{"formula": "stannite Cu2CdGeSe4", "sg": "I-42m", "xc": "Boltzmann equation in r²SCAN", "relative coherence contribution to the lattice thermal conductivity at 300 K (BTE, r2SCAN) [%]": 2.85, "ratio of maximum to minimum directional lattice thermal conductivity at 300 K from the Boltzmann transport equation with the r2SCAN functional": 1.10, "lattice thermal conductivity along the least conductive direction at 300 K (BTE, r2SCAN) [W m⁻¹ K⁻¹]": 3.93, "mean phonon Γ/ω at 300 K (r2SCAN BTE) [%]": 3.83, "average κL (r2SCAN, 300 K) [W m⁻¹ K⁻¹]": 4.2}
{"formula": "TiSn7O16", "sg": "Immm", "case": "tin self-interstitial", "xc": "r²SCAN with HSE06 band edges", "remark": "further charges may be stable", "number of unpaired electrons (q = +4)": 0.00, "number of unpaired electrons (q = +3)": 1}
{"formula": "Rh3SnB", "sg": "P4/mbm", "xc": "r²SCAN", "intensity reflection coefficient at 450 nm [%]": 49, "intensity reflection coefficient at 550 nm [%]": 58, "intensity reflection coefficient at 633 nm [%]": 59, "intensity reflection coefficient at 650 nm [%]": 59}
{"formula": "chalcopyrite CuGaSe2", "sg": "I-42d", "xc": "rev-vdW-DF2", "G (polycrystalline average) [GPa]": 27.8, "E_iso [GPa]": 72.7, "isotropic transverse contraction ratio": 0.308, "c11 [GPa]": 86.4, "c12 [GPa]": 52.0, "c13 [GPa]": 51.8}
{"formula": "La4RhSn", "sg": "P21/m", "xc": "r²SCAN", "density of states at the Fermi energy [per eV per atom]": 0.69}
{"formula": "Ba2Pt", "sg": "R-3m", "xc": "r²SCAN+rVV10", "theoretical density [g/cm3]": 5.85, "ΔE vs. competing phases [meV per atom]": -19, "atomization energy per atom [eV/atom]": 4.19, "electronic density of states at the Fermi level N(EF) [per eV per atom]": 0.44}
{"formula": "ReIr3", "sg": "P63/mmc", "xc": "TPSS", "V/N [Å^3/atom]": 14}
{"formula": "CdSbP (001)", "sg": "C2", "xc": "r²SCAN+rVV10", "γ_surf [J/m2]": 0.6}
{"formula": "RbSmP4O12", "sg": "C2/c", "xc": "r²SCAN", "root mean square displacement (RMSD) of Rb along the crystallographic a axis at 298 K [Å]": 0.221, "rms displacement of Rb along the b axis at 298 K [Å]": 0.121, "rms displacement of Rb along c at 298 K [Å]": 0.128, "root mean square displacement (RMSD) of Sm along the crystallographic a axis at 298 K [Å]": 0.074, "rms displacement of Sm along the b axis at 298 K [Å]": 0.080, "rms displacement of Sm along c at 298 K [Å]": 0.074}
{"formula": "MnC18N5H16O4", "sg": "P-1", "case": "[001] axis strained uniaxially by +3%", "xc": "rVV10", "maximum atom-resolved spin moment [μ_B]": 3.200, "strain energy per atom [meV per atom]": 0.871, "axial stress under uniaxial loading (tensile positive) [GPa]": 0.891}
{"formula": "Sn5GeS2Se2Te2", "sg": "Cm", "xc": "r²SCAN", "V/N [Å^3/atom]": 28}
{"formula": "K2NaIrO4", "sg": "I-4", "xc": "r²SCAN", "width of the fully spin-polarized energy window below the VBM [eV]": 0.90, "energy separation between the spin-up and spin-down conduction band minima [eV]": 0.46}
{"formula": "fluorite CeO2", "case": "aluminum in an interstitial position", "xc": "DD-RSH-CAM", "emission linewidth at 300 K for hole capture by the +2 charge state [eV]": 0.67}
{"formula": "SrPbHgO2Cl2", "sg": "Cm", "xc": "HSE", "calculated Eg [eV]": 4.0}
{"formula": "C8H10Cu2I3NO2", "sg": "P-1", "xc": "r²SCAN+rVV10", "energy above the convex hull [meV per atom]": 177, "atomization energy per atom [eV/atom]": 4.40, "theoretical density [g/cm3]": 3.14, "E_form (SOC) [eV/atom]": -0.236}
{"formula": "MgTe", "sg": "Imm2", "case": "tellurium-site arsenic, +0.5% biaxial strain in the (110) plane, 1/16 doping", "xc": "MACE-MPA-0 (machine-learned potential)", "energy of substitution [eV]": 0.8}
{"formula": "ordered Hf0.5Ti0.5O2", "sg": "C2/c", "xc": "r²SCAN", "bulk modulus [GPa]": 233, "measured": "Hf0.5Ti0.5O2 (columbite-type (alpha-PbO2), disordered cations, Pbcn): bulk modulus = 147 GPa (ceramic, 300 K, high-pressure x-ray diffraction)"}
{"formula": "NiCO3", "sg": "R-3c", "case": "calculated at 300 K", "xc": "r²SCAN+U", "a-axis lattice thermal conductivity [W m⁻¹ K⁻¹]": 14, "κL,b [W m⁻¹ K⁻¹]": 14, "lattice thermal conductivity κl in the c direction [W m⁻¹ K⁻¹]": 14}
{"formula": "CsGdMnSe3", "sg": "Cmcm", "xc": "r²SCAN+rVV10 shifted to the HSE06 gap", "photon energy hν at the 1 per micron onset of direct absorption [eV]": 3.15, "calculated onset–gap separation (E_onset − E_gap) [eV]": 0.20, "photon energy hν at the 10 per micron onset of direct absorption [eV]": 3.43, "absorption coefficient at 589 nm from direct transitions [per μm]": 0.00, "maximum theoretical PV efficiency for a 0.5-micrometer-thick absorber (direct absorption only) [%]": 3.1}
{"formula": "HfRu6Al5", "sg": "Immm", "xc": "r²SCAN", "per-atom electron population of the occupied Hf(5d) states": 2.9, "occupied Hf 5d band centre relative to EF [eV]": -2.83, "per-atom electron population of the occupied Ru(4d) states": 7.5, "occupied Ru 4d band centre relative to EF [eV]": -2.09, "per-atom electron population of the occupied Al(3p) states": 2.0, "occupied Al 3p band centre relative to EF [eV]": -3.45}
{"formula": "Rb2CaCu2Cl6", "sg": "C2/m", "xc": "r²SCAN+rVV10", "mean Rb Bader volume [Å³]": 29.0, "mean Ca Bader volume [Å³]": 12.9, "mean Cu Bader volume [Å³]": 15.4, "mean Cl Bader volume [Å³]": 32.6}
{"formula": "Ba3AgTa2O9", "sg": "C2/m", "xc": "r²SCAN", "per-atom electron population of the occupied O(2p) states": 5.1, "mean energy of the filled oxygen 2p states measured from the valence band edge [eV]": -2.70}
{"formula": "Sc2S3", "sg": "P-3m1", "case": "calculated at 300 K", "xc": "r²SCAN+rVV10", "cutoff frequency for 50% of the phonon heat transport in 100 nm grains [1/cm]": 90, "cutoff frequency for 90% of the phonon heat transport in 100 nm grains [1/cm]": 189}
{"formula": "β-Ga2O3", "case": "complex formed by gallium-site tin and gallium-site lithium", "xc": "HSE", "pair binding energy (energy cost of separating the pair) for Fermi level at the host's own trapped hole's level [eV]": -0.06, "pair binding energy (energy cost of separating the pair) for EF = Ev + Eg/2 [eV]": 0.97, "pair binding energy (energy cost of separating the pair) for n-type limit, EF = Ec [eV]": 0.97, "pair binding energy (energy cost of separating the pair) for neutral pair from neutral constituents [eV]": 3.38}
{"formula": "orthorhombic SmVO3", "xc": "r²SCAN+U", "Gibbs free energy of OH adsorption [eV]": -1.16, "overpotential for the oxygen evolution reaction (OER) [V]": 1.85, "reaction free energy of the OH* → O* step [eV]": 0.26}
{"formula": "Ba3Rh7In2", "sg": "R-3m", "xc": "r²SCAN", "Drude plasma frequency [eV]": 2.44, "rms band velocity at the Fermi level [×10⁵ m/s]": 3.76, "ρλ [×10⁻¹⁶ Ω m²]": 32.5, "lowest free-carrier plasma energy [eV]": 1.95, "maximum plasma frequency [eV]": 2.66, "ρλ along the most favorable axis [×10⁻¹⁶ Ω m²]": 28.0}
{"formula": "GaIrSe3", "sg": "P21/m", "xc": "r²SCAN+rVV10", "modulus of rigidity (G) [GPa]": 20.7, "tensile modulus [GPa]": 52.7, "Poisson's ratio (μ)": 0.27, "theoretical density [g/cm3]": 7.21, "bulk modulus [GPa]": 29.3, "Ranganathan–Ostoja-Starzewski anisotropy index": 4.1}
{"formula": "Y2TaRu3", "sg": "Cmmm", "xc": "r²SCAN", "remark": "metallic, and in good metals electrons carry most of the heat", "K/μ": 2.14, "longitudinal wave velocity [km/s]": 5.03, "vt [km/s]": 2.69, "average elastic wave velocity vm [km/s]": 3.01, "ΘD [K]": 341, "glass limit of κ_lat [W m⁻¹ K⁻¹]": 0.84}
{"formula": "In2AlSb3", "sg": "Imm2", "xc": "DFT-LDA", "V/N [Å^3/atom]": 31}
{"formula": "MoRh", "sg": "P4/mmm", "xc": "optB88-vdW", "frequency of the lowest Γ-point optical mode (negative values denote imaginary frequencies) [1/cm]": 140.3}
{"formula": "amorphous Hf0.9Er0.1O1.95 on GaN", "xc": "r²SCAN with hybrid band edges", "remark": "a learned potential made the glass; this method failed a lab check: barrier for electrons; 4f levels left out", "conduction-edge offset (barrier for electrons) [eV]": 1.823}
{"formula": "LaCrGe3", "sg": "P63/mmc", "xc": "r²SCAN", "elastic compliance sum S11 + S12 at 0 K [1/TPa]": 4.55, "s13(0 K) [1/TPa]": -1.02, "s33(0 K) [1/TPa]": 8.67}